Simulation summary

formula; space group; system; theory; remark; heat of formation [eV atom⁻¹]; experiment
Ba2BiNbO6; C2/m; -; r2SCAN+rVV10; -; -2.76; -
CoTiO3; R-3; -; RPBE; -; -1.94; formation enthalpy = -1207 kJ/mol (298 K)
Na4FeO4; P-1; -; DFT (r2SCAN); -; -1.64; -
tetragonal CsAuCl3 perovskite; -; -; r2SCAN+rVV10; -; -1.32; -
K2EuSiSe5; P21/c; -; vdW-DF3-opt2; -; -1.12; -
Cs2PbBr3I; I4mm; -; r2SCAN+rVV10; doubtful: it includes the strain energy of another functional's geometry; -1.75; -
CaSn2; P-3m1; -; PET-OMat-S (machine-learned potential); -; -0.42; -
L12 PdAu3; -; -; DFT-LDA; -; -0.08; PdAu3 (alloy, Fm-3m): formation enthalpy = -32 kJ/mol (298 K, direct reaction calorimetry)
TiMnSb; Pnma; -; BEEF-vdW; doubtful: it includes the strain energy of another functional's geometry; -0.25; -
antifluorite Mg2Si; -; -; DFT (r2SCAN); -; -0.20; formation enthalpy = -67 kJ/mol
Pt2ZnSi; P21/m; -; MACE-MPA-0 (machine-learned potential); -; -0.62; -
HfSe2; P21/c; -; SCAN; doubtful: it includes the strain energy of another functional's geometry; -1.32; -
Fe2In3GaO9; Cmcm; -; r2SCAN+U; -; -1.89; -
thortveitite (Sc2Si2O7); C2/m; -; DFT (r2SCAN); -; -3.44; -
TaSiAs; P4/nmm; -; DFT (r2SCAN); -; -0.55; -
Zr2ZnIn; I4/mmm; -; hybrid DFT (HSE06); -; -0.32; -
KTl2BSe3; P21/m; -; r2SCAN+rVV10; -; -0.62; -
ScMg2Ti4C2; R-3m; -; DFT (r2SCAN); -; -0.48; -
chalcopyrite Ga2AsP; -; -; DFT (r2SCAN); -; -0.49; -
AgCu2AsSe4; Pmn21; -; DFT (PBEsol); -; -0.09; -
Ta2Ni2Ga; Cmmm; -; hybrid DFT (HSE06); doubtful: it includes the strain energy of another functional's geometry; -0.26; -
WS3; P6/mmm; -; hybrid DFT (HSE06); -; 0.05; -
Nb5PdPt4; P4/mmm; -; DFT (r2SCAN); -; -0.63; -
Ca2Ir2GaGe3; Cm; -; DFT (r2SCAN); -; -0.64; -
Ag2HgSnS2Se2; P1; P1-type order, 67% pairs of dissimilar atoms; MACE-MPA-0 (machine-learned potential); -; -0.22; -
Ca3Ni7SiGe; R-3m; R-3m order with 0% unlike pairs; PET-OMat-S (machine-learned potential); -; -0.37; -
CsCdUBr6; P312; -; r2SCAN+U; -; -1.61; -
wolframite-type FeVO4; P2/c; -; r2SCAN+U; -; -2.04; FeVO4 (P-1): formation enthalpy = -277.72 kcal/mol (298 K)
CsAu3Te3; Pm-3n; -; r2SCAN+rVV10; -; -0.34; -
SrLaAsS; R3m; -; RPA@r2SCAN; -; -2.02; -
Cs3SbO3; P213; -; r2SCAN+rVV10; -; -1.71; -
Zn3Al2Te6; C2; -; r2SCAN+rVV10; -; -0.54; -